Zn3CuRh2 (space group #65) was studied in r²SCAN, where its abs. cross section per particle volume (small sphere in water, 400–700 nm) equals 18 μm²/μm³ and its abs. cross section per particle volume (small sphere in water, 700–1350 nm) equals 5.1 μm²/μm³.
Within r²SCAN, a Cd-for-vanadium substitution (Cd_V) (12-fold site) in V3B2 (space group #127) (1 in 18) is found to have a mean density of states in a window of roughly ±0.4 eV centred on EF of 0.396 states/eV per atom.
Within r2SCAN+rVV10, C5H6O2 (space group #19) is found to have an electron DOS effective mass of 2.4 m0, an effective density of states for electrons at T = 300 K of 9.3e+19 cm^-3, an energy difference between the first and second conduction bands of 0.11 eV, an effective hole mass of 11 m0, a m*_DOS,h of 15 m0 and a VB effective density of states at 300 K of 1.4e+21 cm^-3.
Pt3PdGe2 (space group #26) was studied in r²SCAN, where its product of resistivity and electron mean free path along the least favourable axis equals 46.6 ×10⁻¹⁶ Ω m².
C25H20Cl4O8S4Si (space group I-4) was studied in r2SCAN+rVV10, where its E_hull equals 398 meV atom⁻¹, its atomization energy per atom equals 4.78 eV per atom and its crystal density equals 1.68 g cm⁻³.
Within r²SCAN, the (101) surface of CeZn3 (space group Pnma) (ending in Zn over Ce) is found to have a work function φ of 3.47 eV.
A neutral Se monovacancy (V_Se) in BiLa3Se6 (space group #36) was studied in r2SCAN+rVV10, where its ΔM_tot per vacancy equals 0.00 μ_B.
ZrU2Tl2Se6 (space group #12) was studied in r2SCAN+rVV10, where its Tl 6s partial density of states at the Fermi level per eV per Tl atom equals 0.00, its Tl 6p partial density of states at the Fermi level per eV per Tl atom equals 0.004, its U 6d partial density of states at the Fermi level per eV per U atom equals 0.028, its U 5f partial density of states at the Fermi level per eV per U atom equals 0.25, its Zr 4d partial density of states at the Fermi level per eV per Zr atom equals 0.054 and its Se 4p partial density of states at the Fermi level per eV per Se atom equals 0.015.
trigonal HfS2(0001) with a tetragonal Gd2BiO2(101) overlayer was studied in r2SCAN+rVV10, where its smallest cross-interface atomic separation equals 2.73 Å and its interface dipole equals -3.20 eV.
Within PBEsol, Y2SbSe (space group #123) is found to have a volume of 26.0 Å³/atom.
Interstitial Si in δ′-SrSiO3 (space group P21/c) was studied in r2SCAN with HSE06 band edges, where its acceptor ionization energy (0/−) equals 4.80 eV, its (0/−) charge transition level below the CBM equals 1.70 eV, its (−/2−) charge transition level above the VBM equals 4.83 eV and its (−/2−) charge transition level below the CBM equals 1.68 eV.
Within r²SCAN, Al3Ta5 (space group #12) is found to have a real part of the relative permittivity at 633 nm of 4.8 and an ε2 at 633 nm of 23.
The (100) surface of Mn(OH)Cl (space group Pnma) (ending in Cl (out of OHCl) over Mn, OH (out of OHCl), OHCl, Mn, Mn, OHCl and OHCl) was studied in r2SCAN+U+rVV10, where its Cl surface-atom displacement along the outward normal, referenced to the slab center equals 0.25 Å.
A Sn-for-In substitution (Sn_In) in AlIn2Sb3 (space group #119) (in the growth that favours it most) was studied in r2SCAN+rVV10 with HSE06 band edges, where its E_form (EF at midgap) equals 0.27 eV.
Within r²SCAN, Ga2ZnRuLa (space group #123) (remark: metallic, and in good metals electrons carry most of the heat) is found to have a bulk modulus divided by modulus of rigidity of 2.39, a speed of longitudinal sound waves of 4.67 km s⁻¹, a shear-wave speed cs of 2.42 km s⁻¹, a Debye sound velocity vD of 2.71 km s⁻¹, a characteristic Debye temperature Θ of 292 K and a lower limit of lattice thermal conductivity of 0.69 W/(m K).
Within r2SCAN+rVV10, AgSrTe2Se4 (space group #121) is found to have a DOS at the Fermi level (SOC included) of 0.28 per eV per atom.
PtIrCr2 (space group #25) was studied in r²SCAN, where its Cr 3d partial density of states at the Fermi level per eV per Cr atom equals 0.72, its Ir 5d partial density of states at the Fermi level per eV per Ir atom equals 0.46 and its Pt 5d partial density of states at the Fermi level per eV per Pt atom equals 0.35.
Within r²SCAN, RhV8 (space group #139) is found to have a V 3d PDOS per atom integrated over occupied states of 4.0, a DOS-weighted average of E − EF over occupied V 3d states of -1.45 eV, a Rh 4d PDOS per atom integrated over occupied states of 8.2 and a DOS-weighted average of E − EF over occupied Rh 4d states of -3.65 eV.
Within r2SCAN+rVV10, Th2K2S5 (space group #64) is found to have a volume of 26.1 Å³/atom.
Ni2Ru7 (space group Immm) was studied in PET-OMat-S (machine-learned potential), where its K0 equals 268 GPa.
Within r²SCAN, the (112) surface of NbSi (space group Cmcm) is found to have an E_surf of 1.78 J/m².
Within r2SCAN+rVV10, HgMgSe2 (space group #1) (at 300 K) is found to have a cubic anharmonicity of the forces at classical thermal amplitudes as a percentage of the harmonic term of 24, a percentage of the inverse lifetime of heat-carrying phonons due to four-phonon collisions of 28 and a percentage of κ_lat carried by phonon coherences of 16.
SnMgSiO5 (space group #15) was studied in r2SCAN shifted to the HSE06 gap, where its direct absorption onset at α = 1 μm⁻¹ equals 5.26 eV, its calculated optical absorption onset relative to Eg equals 0.42 eV, its direct absorption onset at α = 10 μm⁻¹ equals 6.49 eV, its direct contribution to the absorption coefficient at 589 nm equals 0.00 per μm and its theoretical maximum power conversion efficiency of a 0.5 μm thick solar cell from direct absorption equals 0.0 %.
RbPb2UBr8 (space group P2/m) was studied in r2SCAN+U, where its E_hull equals 58 meV atom⁻¹ and its crystal density equals 4.85 g cm⁻³.
Ta2Mn4O9 (space group #165) was studied in HSE06, where its HSE06 BTE mean free path Λ50 at 50% thermal conductivity accumulation at 300 K equals 28.7 nm and its HSE06-BTE ratio of four-phonon to total scattering for heat-conducting modes at T = 300 K equals 10.6 %.
Within r²SCAN, La2MgSn2 (space group P4/mbm) is found to have an abs. cross section per particle volume (small sphere in water, 400–700 nm) of 13 μm²/μm³ and an abs. cross section per particle volume (small sphere in water, 700–1350 nm) of 4.1 μm²/μm³.
Dy2SmRb3S6 (space group #12) was studied in HSE06 (remark: 4f levels left out), where its calculated min. direct gap equals 3.56 eV.
Within HSE06, Na migration by the vacancy mechanism in ZnTe (space group F-43m) (zinc-blende, on Zn's site, paired with a vacancy of Zn, charge -3) (remark: The guest and the vacancy have formal charges of one sign, so they may repel, and be kept together only by the definition; In r2SCAN a form with the empty site further from the guest, or the host further rearranged, lies up to 0.2 eV below the lowest compact form) is found to have an E_mig for 3D diffusion of 1.23 eV.
Within r²SCAN, MgSiAsP (space group #24) (remark: signs depend on the cell's orientation) is found to have a r63 of 2.57 pm/V, a r41 of 2.52 pm/V and a r52 of 2.46 pm/V.
In2Te2S (space group #109) was studied in HSE06, where its calculated E_gap equals 1.91 eV.
stibiotantalite (TaSbO4) (no spin) was studied in HSE06, where its calculated E_gap equals 4.18 eV. When TaSbO4 (Pna21) is measured, the band gap is 3.7 eV (powder, diffuse reflectance).
SnMgP2O7 (space group #14) was studied in HSE06, where its calculated min. direct gap equals 4.87 eV, its calculated fundamental gap including spin–orbit effects equals 4.73 eV and its calculated smallest same-k valence-to-conduction gap with SOC equals 4.84 eV.